Simulation summary

compound & space group & case & method & result & experiment \\
\hline
BaSrYSbO$_6$ & I-4, No. 82 & - & PBEsol & calculated E$_g$ (direct) 3.873 eV & - \\
BaAgBiTe$_3$ & P2$_1$/m, No. 11 & on the lattice of BaAgBiSe3 & PBEsol+D3(BJ) & calculated E$_g$ (direct) 0.978 eV & - \\
Ba$_3$PbO$_4$ & Amm2, No. 38 & - & LDA & calculated E$_g$ (direct) 2.417 eV & - \\
InGa2Al3As6 & P3m1 & - & r2SCAN & calculated E$_g$ (direct) 1.004 eV & - \\
AlTlSb2 & I-42d & - & HSE03 & calculated E$_g$ (direct) 0.201 eV & - \\
RbKCl$_2$F$_{12}$ & R-3, No. 148 & -1% biaxial strain in the (11-20) plane & PBEsol & calculated E$_g$ (direct) 3.310 eV & - \\
NaP & - & (001)-oriented slab, about 10 Å thick & HSE06 & calculated E$_g$ (direct) 1.722 eV & - \\
BiAlF$_6$ & R-3, No. 148 & at 16 GPa & LDA & calculated E$_g$ (direct) 5.180 eV & - \\
CsK$_3$Cl$_4$ & Cmmm, No. 65 & - & M11 & calculated E$_g$ (direct) 10.57 eV & - \\
MgAl$_2$GeN$_4$ & I-4, No. 82 & - & DD-r2SCANH & calculated E$_g$ (direct) 5.158 eV & - \\
Ba2AgCuTe2F2 & P-4m2 & - & HSE06 & calculated E$_g$ (direct) 2.426 eV; directionally averaged hole effective mass (harmonic mean) 0.531 m_0 & - \\
KNaMg$_2$Si$_4$O$_{10}$F$_2$ & C2/m, No. 12 & - & AM05 & calculated E$_g$ (direct) 5.494 eV & - \\
InGa$_4$As$_5$ & I-4m2, No. 119 & - & GW (G0W0@r2SCAN) & calculated E$_g$ (direct) 1.184 eV & Ga0.8In0.2As (alloy, F-43m): band gap 1.13 eV (film, 300 K, direct, epitaxial single crystal on (100) GaAs, n = 1e17 to 1e18 cm-3, electroreflectance) \\
K2H2S & I4/mmm & - & HSE06 & calculated E$_g$ (direct) 4.769 eV & - \\
AuGaSe$_2$ & R-3m, No. 166 & - & B1WC & calculated E$_g$ (direct) 1.241 eV & - \\
In2Ga2PSbAs2 & Pm & - & r2SCAN & calculated E$_g$ (direct) 0.224 eV & - \\
Cs$_2$KRbAu$_4$Se$_4$ & Imm2, No. 44 & -1% uniaxial strain along [100] & PBEsol & calculated E$_g$ (direct) 1.886 eV & - \\
MgCd$_2$SeTe$_2$ & Cm, No. 8 & at 4 GPa & HSE06 & calculated E$_g$ (direct) 2.173 eV & - \\
Sr$_4$S$_3$Se & Pm-3m, No. 221 & - & PBEsol & calculated E$_g$ (direct) 2.221 eV & - \\
YTaN$_2$O & Pnma, No. 62 & (100) surface, 11.4 Å film & r2SCAN+D3(BJ)-ATM & calculated E$_g$ (direct) 2.461 eV & bulk YTaN2O (alloy, Pnma): band gap 2.1 eV (diffuse reflectance) \\
Ca$_2$Au$_2$SeTeF$_2$ & P4mm, No. 99 & on the lattice of Ca2Ag2SeTeF2 & PBEsol & calculated E$_g$ (direct) 0.305 eV & - \\
MgCd$_3$Te$_4$ & Amm2, No. 38 & - & DD-RSH-CAM & calculated E$_g$ (direct) 2.162 eV & - \\
ZnPb$_4$SSe$_4$ & Imm2, No. 44 & - & HSE06 & calculated E$_g$ (direct) 1.098 eV & - \\
BeSiAs$_2$ & I-42d, No. 122 & on the lattice of BeSiP2 & GW (G0W0@r2SCAN) & calculated E$_g$ (direct) 1.311 eV & - \\
LiAuAl$_2$Se$_4$ & I-42m, No. 121 & - & r2SCAN & calculated E$_g$ (direct) 1.745 eV & - \\
BaNiO3 & P63mc & +0.75% biaxial strain in the (0001) plane & HSE06 & calculated E$_g$ (direct) 3.170 eV & - \\
Cd$_2$Zn$_2$Se$_3$Te & C2, No. 5 & - & r2SCAN & calculated E$_g$ (direct) 1.268 eV & - \\
RbLiCdS$_2$ & I-4m2, No. 119 & - & DD-PBE0 & calculated E$_g$ (direct) 3.479 eV & - \\
Ge2Si3 & C2/c & (110) surface, 9.4 Å film, hydrogen-capped & N12-SX & calculated E$_g$ (direct) 2.868 eV & - \\
Cs$_3$RhF$_6$ & C2/m, No. 12 & +2% uniaxial strain along [010], other dimensions held & B3PW91 & calculated E$_g$ (direct) 4.780 eV & - \\
Na$_2$InAlS$_4$ & I-4, No. 82 & on the lattice of Na2InAlSe4 & HSE06 & calculated E$_g$ (direct) 3.386 eV & - \\
Pb$_2$BiSbTe$_5$ & P1, No. 1 & - & HSE06 & calculated E$_g$ (direct) 1.031 eV & - \\